Computed values

Task: estimate the HSE12s result for RuTiW<sub>2</sub> [Immm, orthorhombic].
Answer: volume 15 Å³ per atom

Q: What does r2SCAN meta-GGA give for Ge<sub>3</sub>N<sub>8</sub>Si<sub>3</sub> [R-3m, rhombohedral]?
A: The volume is 9 Å³ per atom.

Q: What does r2SCAN meta-GGA give for Ca<sub>2</sub>Pt<sub>3</sub>Sb [R-3m, rhombohedral]?
A: The volume is 20 Å³ per atom.

Task: estimate the r2SCAN+rVV10 result for KNbSe<sub>3</sub> [P2<sub>1</sub>/c, monoclinic].
Answer: volume 28 Å³ per atom

Q: What does PET-MAD-S 1.6 (machine-learned potential) give for MoSi<sub>2</sub>Ti [Pmm2, orthorhombic]?
A: The volume is 15 Å³ per atom.

Task: estimate the r2SCAN meta-GGA result for Mo<sub>3</sub>Ta<sub>2</sub> [I4/mmm, tetragonal].
Answer: volume 16 Å³ per atom

Q: What does r2SCAN meta-GGA give for Cd<sub>3</sub>SSe<sub>3</sub>TeZn<sub>2</sub> [Cm, monoclinic]?
A: The volume is 27 Å³ per atom.

Task: estimate the GGA-PBEsol result for ClFr<sub>2</sub>I<sub>5</sub>Mn [I4mm, tetragonal].
Answer: volume 39 Å³ per atom

Q: What does r2SCAN meta-GGA give for hexagonal DyH<sub>3</sub>O<sub>3</sub>?
A: The volume is 9 Å³ per atom.
Experiment gives it a volume of 8.74 Å³/atom (diffraction).

Task: estimate the AM05 result for Ni<sub>6</sub>PbSn [Cmmm, orthorhombic].
Answer: volume 13 Å³ per atom

Q: What does optB88-vdW give for MoRh [P4/mmm]?
A: The volume is 15 Å³ per atom.

Task: estimate the r2SCANh result for Ag15BiAl8B8Se32 [P-4].
Answer: volume 22 Å³ per atom

Task: estimate the TM result for Ruddlesden-Popper Ba<sub>2</sub>O<sub>4</sub>Sn (+0.8% equibiaxial strain in (001)).
Answer: volume 17 Å³ per atom
Experimentally, unstrained Ba2O4Sn (I4/mmm) has a volume of 16.17 Å³/atom (diffraction).

Q: What does r2SCAN meta-GGA give for Ti2FeRu2Rh3B2 [Pbam]?
A: The volume is 12 Å³ per atom.

Q: What does r2SCAN meta-GGA give for GePt [P4/nmm, tetragonal]?
A: The volume is 16 Å³ per atom.
In experiments on GePt (Pnma), the volume is 16.14 Å³/atom (diffraction).

Q: What does r2SCAN meta-GGA give for Pb2GeSn [P3m1] (-0.8% biaxial strain in the (0001) plane)?
A: The volume is 35 Å³ per atom.

Task: estimate the r2SCAN meta-GGA result for CuO<sub>5</sub>Sc<sub>3</sub> [Pmn2<sub>1</sub>, orthorhombic].
Answer: volume 12 Å³ per atom

Task: estimate the r2SCAN-L result for In<sub>3</sub>Ti [I4/mmm, tetragonal].
Answer: volume 21 Å³ per atom

Task: estimate the r2SCAN meta-GGA result for F<sub>5</sub>Rb<sub>2</sub>Y [Pnma, orthorhombic].
Answer: volume 18 Å³ per atom

Q: What does GGA-PBEsol give for SSe<sub>2</sub>Sn<sub>3</sub> [C2/c, monoclinic]?
A: The volume is 25 Å³ per atom.

Q: What does LAK give for Bi2ZnB2O7 [Pba2]?
A: The volume is 13 Å³ per atom.
In the lab, Bi2ZnB2O7 (Pba2) shows a volume of 12.13 Å³/atom (293 K, diffraction).

Task: estimate the GGA-PBEsol result for KLiS [P4/nmm, tetragonal].
Answer: volume 21 Å³ per atom

Q: What does r2SCAN meta-GGA give for CuO<sub>4</sub>Tc [P2<sub>1</sub>/c, monoclinic]?
A: The volume is 11 Å³ per atom.

Task: estimate the r2SCAN+rVV10 result for MgTeO3·6H2O [R3].
Answer: volume 9 Å³ per atom